According to r²SCAN+rVV10, SnPt2Te3 (P-3m1, #164) has a volume of 24.6 Å^3/atom. At the PBEsol level, Al2PAs (P3m1, #156) ([0001] axis strained uniaxially by +3%) shows a volume of 22.0 Å^3/atom. At the LDA level, RbKBrI (P4/mmm) shows a volume of 39.2 Å^3/atom. At the rev-vdW-DF2 level, O2BrF (Cc) (at 1 GPa) shows a volume of 15.2 Å^3/atom. According to r²SCAN+rVV10, niobium(V) bromide (NbBr5) (P-1, #2) has a volume of 30.6 Å^3/atom. As measured, NbBr5 (P-1) has a volume of 30.28 Å³/atom (215 K, diffraction). According to PBEsol, KLi2F3 (Immm) has a volume of 11.4 Å^3/atom. According to r2SCAN, In2Cu5Ti (P4/mmm, #123) has a volume of 14.5 Å^3/atom. At the r2SCAN level, Al3RhMg2 (P6_3/mmc, #194) shows a volume of 16.7 Å^3/atom. At the LDA level, TlGaFe6 (P4/mmm, #123) (+0.75% biaxial strain parallel to (001)) shows a volume of 12.2 Å^3/atom. According to PBEsol, germanium carbide (GeC) (P3m1, #156) (under 4 GPa pressure) has a volume of 11.6 Å^3/atom. According to r²SCAN+D4, C2H12N12O4 (C2/c, #15) (under 1 GPa pressure) has a volume of 8.6 Å^3/atom. Experimentally, C2H12N12O4 (C2/c) at ambient pressure has a volume of 9.21 Å³/atom (173 K, diffraction). At the r2SCAN level, SnCuLu (P6_3mc, #186) shows a volume of 20.4 Å^3/atom. At the PBEsol level, AlGa3N4 (P3m1, #156) (-1.2% biaxial strain parallel to (0001)) shows a volume of 11.0 Å^3/atom. At the PET-OMat-S (machine-learned potential) level, Ni6TaHf (P-6m2, #187) shows a volume of 12.5 Å^3/atom. At the r2SCAN level, Al3CrZr3Si2 (P-62m, #189) shows a volume of 17.0 Å^3/atom. At the r2SCAN level, Mg3Zn3Se4Te2 (P3m1) shows a volume of 26.6 Å^3/atom. According to r²SCAN+D3(BJ)-ATM, C7H3F2N (P21/m) (at 6 GPa) has a volume of 9.0 Å^3/atom. Experiment gives C7H3F2N (P21/m) at ambient pressure a volume of 11.80 Å³/atom (172 K, diffraction). According to r2SCAN, Mo3WN6 (C2/m, #12) has a volume of 10.8 Å^3/atom. According to r2SCAN, Cu4TiAgPt4 (Pmmm, #47) (under 5 GPa pressure) has a volume of 13.7 Å^3/atom. At the r2SCAN level, ZrHfSn2S6 (Pmc2_1, #26) shows a volume of 24.7 Å^3/atom. At the r²SCAN+rVV10 level, Np2Br3Cl3 (P-6, #174) shows a volume of 27.3 Å^3/atom. At the r2SCAN level, AgHg(SO4)2 (C2/m) shows a volume of 13.4 Å^3/atom. According to r²SCAN+rVV10, Bi4Au3Nd3 (I-43d, #220) has a volume of 26.6 Å^3/atom. At the PET-OMat-S (machine-learned potential) level, Sn2Co4LuLa3 (Amm2, #38) shows a volume of 21.6 Å^3/atom. According to HSE06, TiMoHfN3 (P-3m1, #164) has a volume of 10.3 Å^3/atom. At the r²SCAN+rVV10 level, Ge4SF6 (R3, #146) shows a volume of 16.8 Å^3/atom. According to r2SCAN, PdNa2S2 (Cmc2_1, #36) has a volume of 19.9 Å^3/atom. At the r2SCAN level, Ti2CrTl2S6 (P-1, #2) shows a volume of 22.2 Å^3/atom. At the r²SCAN-L level, Al2PdPt (Fm-3m, #225) shows a volume of 14.4 Å^3/atom. According to r2SCAN, gallium(III) phosphite (Ga2(HPO3)3) (P6_3/m, #176) has a volume of 11.7 Å^3/atom. In the lab, it shows a volume of 11.55 Å³/atom (diffraction). At the r²SCAN+rVV10 level, In4Br3F (Pmn2_1, #31) shows a volume of 29.2 Å^3/atom. At the r2SCAN level, Mg2FeRuAs2 (C2/m) shows a volume of 16.6 Å^3/atom.